At the r²SCAN level, RhIn on c-BN(001) shows an interfacial energy per unit area (γ_int) of 4.90 J/m2.
According to r²SCAN-L, hawleyite (cadmium monosulfide) (+0.5% biaxial strain in the (110) plane) has an energy relative to the unstrained structure of 0.301 meV/atom and an average in-plane stress (tensile positive) of 0.419 GPa.
At the DFT-LDA level, magnesium-site cadmium (Cd_{Mg}) (next to 4 Ir, 4 Li and 6 Mg) in Li2MgIr (P-43m, no. 215) (1 in 8) (remark: doubtful: it includes the strain energy of another functional's geometry) shows an energy of substitution of 0.44 eV.
At the a hydrogen-like model (on r²SCAN+rVV10's band mass) level, interstitial Mg in rock-salt PbSe (Fm-3m) (remark: a hydrogen-like estimate) shows a position of the defect's donor level below E_CBM of 0.00 eV and a min(ET − EV, EC − ET) for the deepest defect level of 0.00 eV.
According to r²SCAN+U, MgCoGe2O6 (P-1) has an elastic tensor component C44 of 63.0 GPa, an elastic tensor component C55 of 66.2 GPa, an elastic tensor component C66 of 65.8 GPa, an elastic tensor component C14 of -4.4 GPa, an elastic tensor component C15 of -10.4 GPa and an elastic tensor component C16 of -12.7 GPa.
At the DD-RSH-CAM level, interstitial H in AgPS (Pnma) (remark: further charges may be stable) shows a (-/+) defect level above the top of the valence band of 0.65 eV and a (-/+) defect level below the bottom of the conduction band of 0.34 eV.
According to r²SCAN+U, MgPuO4 (P21/c) has an electric field gradient Vzz at Mg of -2.87 ×10²¹ V/m², an asymmetry parameter η of the Mg EFG tensor of 0.12, a Mg quadrupolar coupling magnitude of 13.8 MHz and a max. NQR freq. (Mg) of 4.13 MHz.
At the r²SCAN level, copper-site indium (In_{Cu}) in bismuth cuprate (I4/mmm, no. 139) (1 in 5) shows a density of states N(E) averaged over approximately EF ± 0.4 eV of 0.076 states/eV per atom.
At the r²SCAN level, AgSe2 (Pnnm) shows a real part ε1 of the complex permittivity for 633 nm light of 1.5 and an Im(ε) at 633 nm of 2.6.
According to GGA-PBEsol, the (010) surface of Ge4S2SeTe (P21/m) (5.9 Å film) has a surface energy σ of 0.39 J/m2.
According to GGA-PBEsol, ScNiC2 (Amm2, no. 38) (remark: without LO-TO splitting) has an ω_max(Γ) of 1384 cm-1.
According to r²SCAN+rVV10 with HSE06 band edges, a gallium(010)/rhombohedral oxyfluoride-type yttrium oxyfluoride (0001) stack has an n-type barrier height of 3.02 eV.
At the r²SCAN level, Na3BiO3 (I-43m, no. 217) shows a one-dimensional r.m.s. amplitude of vibration of sodium atoms at 0 K of 0.063 Å, a one-dimensional r.m.s. amplitude of vibration of bismuth atoms at 0 K of 0.033 Å and a one-dimensional r.m.s. amplitude of vibration of oxygen atoms at 0 K of 0.064 Å.
At the r²SCAN level, Au5InGe (P4/mmm, no. 123) shows a ħω_p of 7.10 eV, a r.m.s. Fermi speed of 10.8 ×10⁵ m/s, a ρλ of 11.0 ×10⁻¹⁶ Ω m², a lowest free-carrier plasma energy of 6.48 eV, a ħω_p (max) of 7.38 eV and a ρ0λ along the best axis of 10.2 ×10⁻¹⁶ Ω m².
At the r²SCAN level, dilute-limit S incorporation in ZrPtGe (Pnma, no. 62) (remark: it replaces Ge) shows a solution enthalpy at the solid solubility limit of 2.10 eV and a volume difference relative to the pure host of -0.4 Å³ per solute atom.
According to HSE, ZrCuAg2 (I-4m2, no. 119) (remark: doubtful: it includes the strain energy of another functional's geometry) has a formation energy per atom of 0.03 eV per atom.
At the r²SCAN+U level, Li3MnFe2(BO3)3 (P1) shows a formation energy relative to the convex hull of 5 meV/atom and a density ρ of 3.40 g/cm^3.
According to r²SCAN, Ti2WPd (P4/mmm, no. 123) has an interband contribution to ε2 at 0.5 eV of 58, an interband contribution to ε2 at 0.75 eV of 48, an interband contribution to ε2 at 1 eV of 39, an interband contribution to ε2 at 1.25 eV of 37, an interband contribution to ε2 at 1.5 eV of 35 and an interband contribution to ε2 at 2 eV of 41.
At the r²SCAN+rVV10 with HSE06 band edges level, gallium on the tellurium site (Ga_{Te}) in chalcopyrite silver gallium ditelluride (remark: further charges may be stable) shows a N_unpaired (q = 0) of 1 and a N_unpaired (q = -1) of 0.00.
At the r²SCAN+SOC level, scandium monosilicide (Pnma, no. 62) shows a density of states N(E) averaged over approximately EF ± 0.2 eV of 0.458 states/eV per atom.
According to MACE-MPA-0 (machine-learned potential), cupric molybdate-III (-1% biaxial strain in the (001) plane) has a volume per atom of 11.6 Å^3/atom. As measured, unstrained CuMoO4 (P-1) has a volume of 11.13 Å³/atom (diffraction).
At the r²SCAN level, Ti2CoSi2 (P4/mbm, no. 127) shows a Co–Si nearest-neighbor distance of 2.27 Å and a Ti–Si nearest-neighbor distance of 2.53 Å.
According to r²SCAN+rVV10, Ba2Pd3ZnSb4 (P-4m2, no. 115) has a Zn quadrupolar coupling magnitude of 2.83 MHz and a max. NQR freq. (Zn) of 0.849 MHz.
According to r²SCAN+rVV10 with HSE06 band edges, vanadium-site molybdenum (Mo_{V}) in shcherbinaite (divanadium pentoxide) (remark: further charges may be stable) has a (0/+) defect level above the top of the valence band of 2.71 eV and a (0/+) defect level below the bottom of the conduction band of 0.55 eV.
According to HSE, silicon-site aluminum (Al_{Si}) in orthorhombic dibarium silicate has a (-/0) defect level above the top of the valence band of 1.00 eV and a (-/0) defect level below the bottom of the conduction band of 5.42 eV.
According to r²SCAN, Zr13S24 (P-1, no. 2) has a DOS(EF) of 0.34 per eV per atom.
At the r²SCAN+rVV10 level, RhPd2Bi (Pmma, no. 51) shows a modulus of elasticity in shear of 40 GPa and a Young's modulus E of 111 GPa.
At the r²SCAN + spin-orbit coupling level, electrons in the conduction band of ZnInGeAs3 (Cm, no. 8) (remark: The undoped crystal's own electrons and holes change the coefficient by 10 μV/K or more up to 10¹⁸ per cm³ at 300 K, up to 10¹⁹ at 600 K and up to 10²⁰ at 900 K, and the second set's often at heavier doping and lower temperature too. Those values hang on the gap, and on giving electrons and holes the same relaxation time. r2SCAN usually makes a gap too narrow. HSE06 gives these bands a gap of 0.25 eV) shows a maximum power factor divided by relaxation time at 300 K of 6.2 ×10¹⁰ W/(m K² s), a maximum power factor divided by relaxation time at 600 K of 20 ×10¹⁰ W/(m K² s) and a maximum power factor divided by relaxation time at 900 K of 37 ×10¹⁰ W/(m K² s).
At the HSE level, monocarbonate AFm (Ca4Al2(CO3)(OH)12·5H2O) shows a theoretical direct band gap of 6.52 eV and a theoretical E_gap with SO coupling of 6.50 eV.
At the HSE level, YScCd (I4mm) shows a lowest zone-center optical phonon frequency (negative if imaginary) of 113.7 cm-1.
At the r²SCAN+SOC level, NbCr3C4 (Pm-3m, no. 221) shows a total magnetic moment per atom of 0.80 Bohr magnetons per atom.
According to r²SCAN, CrFeGaC (P-3m1, no. 164) has an elastic tensor component C11 of 296 GPa, an elastic tensor component C12 of 99.4 GPa, an elastic tensor component C13 of 89.0 GPa, an elastic tensor component C33 of 296 GPa, an elastic tensor component C44 of 91.3 GPa and an elastic tensor component C14 of -2.7 GPa.